Calculated properties

DFT-HSE06 gives Ga3BP4 (Pmm2) a calculated band-gap energy of 1.57 eV.

DFT-r2SCAN predicts that tetragonal Mo5Si3 (I4/mcm) has a calculated band-gap energy of 0.00 eV. In the lab, it shows a band gap of 0 eV (metallic, no gap).

DFT-HSE06 gives Tl2Sr(SeO3)2 (C2/m) a calculated band-gap energy of 3.34 eV.

DFT-HSE06 gives SrMgO4 (C2) a calculated band-gap energy of 4.93 eV.

DFT-HSE06 gives C13H13Br3O3 (P-1) a calculated band-gap energy of 4.39 eV.

DFT-HSE06 gives Mg3Hg3Se2S4 (Cm) a calculated band-gap energy of 1.84 eV.

DFT (LDA) predicts that InAl3P2Sb2 (Cm) (-1% (001) biaxial strain) has a calculated band-gap energy of 0.76 eV.

DFT-HSE06 gives MgZrSb2 (Imm2) a calculated band-gap energy of 0.00 eV.

DFT-HSE06 gives VO(SeO3)·H2O (P-1) a calculated band-gap energy of 3.74 eV.

DFT-HSE06 gives Ca3Cr2H12 (P-3m1) a calculated band-gap energy of 4.04 eV.

DD-RSH-CAM gives HfZr2C3 (P3m1) a calculated band-gap energy of 0.84 eV.

DFT-HSE06 predicts that W(BO3)2 (C2/m) has a calculated band-gap energy of 2.97 eV.

r2SCAN+U predicts that Ba3Al2PuO8 (P-3m1) has a calculated band-gap energy of 1.82 eV.

DFT-HSE06 gives Rb3InV2O8 (P-3m1) a calculated band-gap energy of 5.08 eV.

DFT-HSE06 predicts that Al2BiP (I-42d) has a calculated band-gap energy of 1.45 eV.

DFT-HSE06 gives the (010) surface of Ba3SiI2 (Fddd) (3.5 Å thick film) a calculated band-gap energy of 0.94 eV.

DFT-HSE06 gives Fr2YbI4 (I4/mmm) a calculated band-gap energy of 3.04 eV.

DFT-HSE06 gives Rb2TcCl5F (I4mm) a calculated band-gap energy of 3.32 eV.

DFT-PBEsol gives Ta2W2Re (I4mm) a calculated band-gap energy of 0.00 eV.

DFT-HSE06 predicts that Fe2Pt3Co7 (C2/m) has a calculated band-gap energy of 0.00 eV.

DFT-PBEsol predicts that Cs2TlRhCl6 (Fm-3m) has a calculated band-gap energy of 1.43 eV.

SG4 gives Pd2Au2Zn (Fmmm) a calculated band-gap energy of 0.00 eV.

DFT-HSE06 gives Ca3SnSe4 (Cmmm) a calculated band-gap energy of 2.39 eV.

DFT-HSE06 gives Rb2Y2NpO6 (C2/m) a calculated band-gap energy of 3.59 eV.

DFT-PBEsol gives NaAuS2 (C2/m) (on the lattice of NaAuSe2) a calculated band-gap energy of 0.00 eV.

DFT-HSE06 gives Hf4GeSe5 (C2/m) a calculated band-gap energy of 0.00 eV.

r2SCAN+U predicts that CuSiO3 (P2_1/c) has a calculated band-gap energy of 2.28 eV. As measured, CuSiO3 (dehydrated dioptase, R-3) has a band gap of 3.52 eV (powder, 300 K, UV-VIS reflectance).

DFT-HSE06 predicts that LaBS3 (P2_1/m) has a calculated band-gap energy of 2.22 eV. When LaBS3 (Pna21) is measured, the band gap is 3.18 eV.

r2SCAN+SOC predicts that LaIn2 (Cmmm) (using the CeIn2 cell parameters) has a calculated band-gap energy of 0.00 eV.

WC gives CdGaAsSe (R3m) (remark: doubtful: the gap is so narrow that the bands may be crossed or inverted) a calculated band-gap energy of 0.10 eV.

DFT-HSE06 predicts that La2Ru2CPb2 (C2/m) has a calculated band-gap energy of 0.00 eV.

HSE06+D3(BJ) predicts that VI3 (C2/m) has a calculated band-gap energy of 1.48 eV. In experiments on VI3 (phase not stated), the band gap is 0.7 eV.